Calculated properties

Calculations on CaLuScO4 (space group Pnma) with PBE0 yield a calculated smallest direct band-gap energy Eg,dir of 6.11 eV, a calculated E_gap with SO coupling of 6.10 eV, a crystallographic density Dx of 6.20 g cm⁻³ and a decomposition energy ΔEd (compound minus competing phases) of 21 meV/atom. Calculations on triclinic V₆O₅F₁₉ (space group #1) with r²SCAN+U+rVV10 yield a calculated smallest direct band-gap energy Eg,dir of 1.91 eV. With HSE06 hybrid DFT, we obtain for orthorhombic BaLaAgTe₃ (space group #63) a calculated smallest direct band-gap energy Eg,dir of 1.84 eV, a calculated E_gap with SO coupling of 1.30 eV and a calculated lowest direct energy gap with spin–orbit effects of 1.67 eV. Calculations on Ca2RuO4 (space group Pbam) with r2SCAN meta-GGA yield a calculated smallest direct band-gap energy Eg,dir of 0.95 eV. With HSE06 hybrid DFT, we obtain for GeSi7 (space group P-43m) a calculated smallest direct band-gap energy Eg,dir of 0.96 eV, a calculated E_gap with SO coupling of 0.93 eV, a crystallographic density Dx of 2.73 g cm⁻³ and a decomposition energy ΔEd (compound minus competing phases) of 6 meV/atom. Calculations on InGaTiF6 (space group C2) with HSE06 hybrid DFT yield a calculated smallest direct band-gap energy Eg,dir of 2.99 eV and a calculated E_gap with SO coupling of 2.84 eV. Calculations on CaGd4ON4 (space group I4/m) with HSE06 hybrid DFT yield a calculated smallest direct band-gap energy Eg,dir of 1.13 eV. With HSE06 hybrid DFT, we obtain for monoclinic Au₂ZrTe₃ (space group #12) a calculated smallest direct band-gap energy Eg,dir of 0.73 eV, a calculated E_gap with SO coupling of 0.60 eV and a calculated lowest direct energy gap with spin–orbit effects of 0.73 eV. Calculations on monoclinic Sr₂YNbO₆ (space group #12) with HSE06 hybrid DFT yield a calculated smallest direct band-gap energy Eg,dir of 4.87 eV and a calculated E_gap with SO coupling of 4.80 eV. As measured, Sr2YNbO6 (P21/c) has a band gap of 3.9 eV (powder, diffuse reflectance). Calculations on tetragonal CuHgCdInS₄ (space group #82) with HSE06 hybrid DFT yield a calculated smallest direct band-gap energy Eg,dir of 1.07 eV. Calculations on Cu3Zn2AsO6 (space group R-3c) with HSE06 hybrid DFT yield a calculated smallest direct band-gap energy Eg,dir of 2.04 eV. With HSE06 hybrid DFT, we obtain for monoclinic Ni₂V₄O₉ (space group #9) a calculated smallest direct band-gap energy Eg,dir of 1.20 eV. Calculations on monoclinic RbHPO₃F (space group #14) with HSE06 hybrid DFT yield a calculated smallest direct band-gap energy Eg,dir of 7.15 eV and a calculated E_gap with SO coupling of 7.15 eV. Calculations on hexagonal LuNb₃O₆ (space group #193) with r²SCANh yield a calculated smallest direct band-gap energy Eg,dir of 2.01 eV and a crystallographic density Dx of 7.36 g cm⁻³. With r2SCAN meta-GGA, we obtain for cubic NaLi₃Nb₄O₁₂ (space group #204) a calculated smallest direct band-gap energy Eg,dir of 2.94 eV. With HSE06 hybrid DFT, we obtain for Cs2NiC2 (space group P-3m1) a calculated smallest direct band-gap energy Eg,dir of 1.36 eV. With HSE06 hybrid DFT, we obtain for ordoñezite (ZnSb₂O₆) a calculated smallest direct band-gap energy Eg,dir of 2.77 eV, a calculated E_gap with SO coupling of 2.77 eV and a calculated lowest direct energy gap with spin–orbit effects of 2.77 eV. In experiments on ZnSb2O6 (P42/mnm), the band gap is 3.31 eV (single crystal, 295 K, UV-vis absorption edge) and the optical gap is 3.38 eV (the weak onset of a forbidden direct transition, at an unstated temperature, from a Tauc plot, on a single crystal). Calculations on Mg2Ni3O8 (space group C2/m) with HSE06 hybrid DFT yield a calculated smallest direct band-gap energy Eg,dir of 2.70 eV and a calculated E_gap with SO coupling of 2.59 eV. Calculations on In12P10S3 (space group Cmc21) with HSE06 hybrid DFT yield a calculated smallest direct band-gap energy Eg,dir of 1.65 eV. Calculations on cubic Li₆ZnF₈ (space group #225) with HSE06 hybrid DFT yield a calculated smallest direct band-gap energy Eg,dir of 8.68 eV and a calculated E_gap with SO coupling of 8.67 eV. With HSE06 hybrid DFT, we obtain for monoclinic CrSO₄·3H₂O (space group #9) a calculated smallest direct band-gap energy Eg,dir of 4.49 eV. With HSE06 hybrid DFT, we obtain for triclinic C₁₄H₂₂N₂NiO₄S₄ (space group #2) a calculated smallest direct band-gap energy Eg,dir of 2.72 eV and a calculated E_gap with SO coupling of 2.66 eV. With HSE06 hybrid DFT, we obtain for monoclinic Au₃SnP₇ (space group #11) a calculated smallest direct band-gap energy Eg,dir of 0.77 eV, a calculated E_gap with SO coupling of 0.47 eV and a calculated lowest direct energy gap with spin–orbit effects of 0.78 eV. With HSE06 hybrid DFT, we obtain for β-ZnP₂O₆ a calculated smallest direct band-gap energy Eg,dir of 6.89 eV, a crystallographic density Dx of 2.98 g cm⁻³ and a decomposition energy ΔEd (compound minus competing phases) of -32 meV/atom. Experimentally, ZnP2O6 (amorphous) has a density of 2.88 g/cm³ (melt-quenched glass). With HSE06 hybrid DFT, we obtain for orthorhombic Li₂MnBr₄ (space group #65) a calculated smallest direct band-gap energy Eg,dir of 4.52 eV. With HSE06 hybrid DFT, we obtain for TiV3O8 (space group P1) a calculated smallest direct band-gap energy Eg,dir of 2.37 eV. Calculations on orthorhombic ordered Ga₀.₂Al₀.₈Sb (space group #44) with HSE06 hybrid DFT yield a calculated smallest direct band-gap energy Eg,dir of 1.79 eV. In the lab, Ga0.2Al0.8Sb (alloy, F-43m) shows a band gap of 1.49 eV (300 K, cast ingot, p-type 8.6e17 to 2.8e18 cm-3, optical). Calculations on rhombohedral SrRh(BO₃)₂ (space group #148) with HSE06 hybrid DFT yield a calculated smallest direct band-gap energy Eg,dir of 1.78 eV. With HSE06 hybrid DFT, we obtain for monoclinic BaAl₂SnS₆ (space group #15) a calculated smallest direct band-gap energy Eg,dir of 1.57 eV, a calculated E_gap with SO coupling of 1.54 eV and a calculated lowest direct energy gap with spin–orbit effects of 1.54 eV. Calculations on LiLa4CuO8 (space group Cmmm) with GW (G₀W₀@r²SCAN) yield a calculated smallest direct band-gap energy Eg,dir of 2.79 eV, a QP weight at the VBM of 0.73, a renormalisation factor Z at the conduction-band minimum of 0.72, a calculated E_gap with SO coupling of 2.67 eV and a calculated lowest direct energy gap with spin–orbit effects of 2.79 eV. Calculations on monoclinic C₆H₁₄N₈O₄S₂ (space group #15) with r²SCAN+rVV10 yield a calculated smallest direct band-gap energy Eg,dir of 3.71 eV. With B3LYP, we obtain for halite (NaCl) (single point on the r2SCAN geometry) a calculated smallest direct band-gap energy Eg,dir of 6.87 eV. Measurements on it find a band gap of 8.5 eV (rock-salt, approximate).